Simulation summary

## C18H14O4 (P-1)
r²SCAN+rVV10 results
convex hull distance ΔE_hull: 213 meV atom⁻¹
cohesive energy Ec: 5.28 eV atom⁻¹
density: 1.51 g/cm^3

## Y2Cu(SO4)2(TeO3)2 (No. 2)
r2SCAN results
yttrium electric field gradient (Vzz): 3.27 ×10²¹ V/m²
ηQ(Y): 0.81
copper electric field gradient (Vzz): -16.4 ×10²¹ V/m²
ηQ(Cu): 0.28
absolute value of the nuclear quadrupole coupling constant of copper: 87.4 MHz
highest pure quadrupole resonance frequency of copper: 44.3 MHz

## Ca2Cu2Al (No. 71)
r2SCAN results
elastic tensor component C11: 94.3 GPa
elastic tensor component C12: 52.8 GPa
elastic tensor component C13: 31.8 GPa
elastic tensor component C22: 84.6 GPa
elastic tensor component C23: 24.7 GPa
elastic tensor component C33: 85.9 GPa

## P6_3/mmc Sr(0001) on top of P6_3/mmc SrCuAs(11-20)
r²SCAN+rVV10 with HSE06 band edges results
remark: this method failed a lab check: a barrier's change between two metals on one substrate
Schottky barrier to the conduction band: 0.508 eV
Schottky barrier to the valence band: 0.0168 eV

## YWN3 (Ama2), electrons
HSE06 + spin-orbit coupling results
peak relaxation-time-normalized power factor at room temperature: 7.5 ×10¹⁰ W/(m K² s)
peak relaxation-time-normalized power factor at 600 K: 14 ×10¹⁰ W/(m K² s)
peak relaxation-time-normalized power factor at 900 K: 20 ×10¹⁰ W/(m K² s)

## C14H12N2O2 (No. 7)
r²SCAN+rVV10 results
convex hull distance ΔE_hull: 219 meV atom⁻¹
cohesive energy Ec: 5.16 eV atom⁻¹
density: 1.42 g/cm^3

## Ga2SiS (No. 122), substitutional Gd impurity at the Ga site (GdGa)
HSE06 results
remark: 4f levels left out
transition level (2+/0) above Ev: 0.55 eV
transition level (2+/0) below Ec: 1.57 eV
acceptor level (0/-) above Ev: 2.06 eV
acceptor level (0/-) below Ec: 0.06 eV

## MgFe2(PO4)2 (No. 1), neutral Fe vacancy defect (VFe), lattice site 1a (0.65 0.8 0.75), μ_Fe at the Fe-rich limit
r²SCAN+U results
E_f: 1.8 eV

## InGa3Sn2 (No. 65)
r2SCAN results
In 5s PDOS at EF (states/eV/In atom): 0.12
In 5p PDOS at EF (states/eV/In atom): 0.24
Ga 4s PDOS at EF (states/eV/Ga atom): 0.11
Ga 4p PDOS at EF (states/eV/Ga atom): 0.28
Sn 5s PDOS at EF (states/eV/Sn atom): 0.086
Sn 5p PDOS at EF (states/eV/Sn atom): 0.36

## Immm V3B4(001) on P63/mmc InGaO3(11-20)
r²SCAN+rVV10 results
minimum interfacial distance: 1.86 Å
dipole-induced potential shift at the interface: 0.43 eV

## Sr2Bi3 (Immm)
r²SCAN+rVV10 results
interband ε2 at 0.5 eV: 2.8
interband ε2 at 0.75 eV: 4.9
interband ε2 at 1 eV: 7.7
interband ε2 at 1.25 eV: 9.2
interband ε2 at 1.5 eV: 10
interband ε2 at 2 eV: 15

## delafossite PdCoO2 (No. 166), uniaxially strained by +1% along [0001]
PBEsol results
remark: doubtful: two programs disagree under PBEsol
ħω_p,c: 0.404 eV
c-axis resistivity–mean free path product: 1279 10⁻¹⁶ Ω m²
lab value: PdCoO2 (R-3m): plasma energy 0.285 eV (along c, at room temperature, from a fit to reflectance spectra, on a single crystal)

## carbon dioxide (No. 64)
rVV10 results
me*: 0.71 m_0

## Sc2Hf2N3 (No. 12)
r2SCAN results
L* (CIELAB colour): 75
a* value: 0.00
b* value: 1
CIELAB chroma C*: 1

## LuBiO3 (No. 62), holes
r²SCAN + spin-orbit coupling results
Seebeck coefficient S at room temperature and doping concentration 1e+18 cm⁻³: 566 uV/K
Seebeck coefficient S at room temperature and doping concentration 1e+19 cm⁻³: 369 uV/K
Seebeck coefficient S at room temperature and doping concentration 1e+20 cm⁻³: 186 uV/K
Seebeck coefficient S at room temperature and doping concentration 1e+21 cm⁻³: 74 uV/K

## Ta6PtSn (No. 200)
TPSS results
remark: doubtful: the average over energy may be far from the value at the Fermi level itself, and can even change the other way
mean density of states in a window of roughly ±0.2 eV centred on EF: 1.395 states/eV per atom